Q: What does r2SCAN give for bismuth titanium niobium oxide (BiTiNbO6) (space group P1, no. 1)?
A: The volume is 13.4 Å³ per atom.

Q: What does HSE06 give for C8H3BrS3 (space group P2_1/c, no. 14)?
A: The calculated band gap is 3.68 eV.

Q: What does r²SCAN+rVV10 give for a Sr3BiN(110)/ZrSe3(001) stack?
A: The work of separation is 0.838 J/m², the shortest distance across is 3.09 Å and the interface dipole is -3.02 eV.

Q: What does HSEsol give for olivine LiMnPO4?
A: The spin moment of Mn is 4.21 μB.
Measurements on LiMnPO4 (Pnma) find an ordered moment of 4.29 μB (olivine, for Mn).

Task: estimate the r2SCAN result for Sc11Pt4In9 (space group Cmmm).
Answer: net spin moment (with spin-orbit coupling) 0.80 μB per formula unit

Task: estimate the r²SCAN+rVV10 with HSE06 band edges result for the InP(110)/SrIn2P2(10-10) heterojunction.
Answer: valence offset (film less substrate) -1.45 eV and conduction offset (film less substrate) -1.08 eV

Task: estimate the HSE06 result for P in place of Ge or Si at the interface of NiSi0.5Ge0.5(010) on Si0.5Ge0.5(001) (1.62×10¹⁴ per cm²) (remark: an idealized interface; the same calculation in r2SCAN failed its lab check).
Answer: electron barrier 0.71 eV and hole barrier 0.21 eV

Task: estimate the PBEsol result for ZnGeN2 (space group R-3m, no. 166) (remark: doubtful).
Answer: static dielectric constant 58.5

Task: estimate the r²SCAN+rVV10 result for CsKNaBi intermetallic (space group P-3m1, no. 164).
Answer: gap slope with pressure 134 meV/GPa, calculated gap slope with log volume -1.73 eV, calculated least direct gap slope with log volume -1.73 eV and hydrostatic bulk modulus 12.9 GPa

Task: estimate the r2SCAN result for La8CoRuIr2 intermetallic (space group P2/m, no. 10).
Answer: states at the Fermi level per eV per atom of its element (La 5d) 0.76, states at the Fermi level per eV per atom of its element (La 4f) 0.069, states at the Fermi level per eV per atom of its element (Co 3d) 0.24, states at the Fermi level per eV per atom of its element (Ru 4d) 0.14 and states at the Fermi level per eV per atom of its element (Ir 5d) 0.11

Task: estimate the r2SCAN result for Ca2AgIn (space group Pmma).
Answer: reflectance (450 nm) 51 %, reflectance (550 nm) 52 %, reflectance (633 nm) 61 % and reflectance (650 nm) 63 %

Task: estimate the r2SCAN result for zirconium oxide (Zr3O) (space group R32, no. 155) (calculated at 300 K).
Answer: frequency below which heat is carried (50%) 80 cm-1 and frequency below which heat is carried (90%) 143 cm-1

Q: What does the study of a defect (r²SCAN+rVV10, against HSE06's band edges) give for H_{i} in sodium indium iodide (Na5In4I9) (space group I4/mmm, no. 139)?
A: The defect's formation energy in mid-gap, under the growth that favours it is 1.23 eV.

Q: What does r2SCAN give for zirconium gold carbide (Zr4AuC3) (space group P6_3/mmc, no. 194)?
A: The elastic constant (C11) is 341 GPa, the elastic constant (C12) is 103 GPa, the elastic constant (C13) is 112 GPa, the elastic constant (C33) is 287 GPa and the elastic constant (C44) is 62.2 GPa.

Task: estimate the r²SCAN+U result for rubidium copper fluoride (RbCuF3) (space group I4/mcm, no. 140).
Answer: energy above hull 0.0 meV/atom and density 4.82 g/cm³

Q: What does r2SCAN give for nickel titanium sulfide (NiTi3S6) (space group P-31c, no. 163)?
A: The plasma frequency is 1.98 eV, the rms Fermi velocity is 2.49 ×10⁵ m/s, the resistivity times mean free path is 33.3 ×10⁻¹⁶ Ω m², the lowest plasma frequency is 1.77 eV, the highest plasma frequency is 2.07 eV and the resistivity times mean free path along best axis is 31.3 ×10⁻¹⁶ Ω m².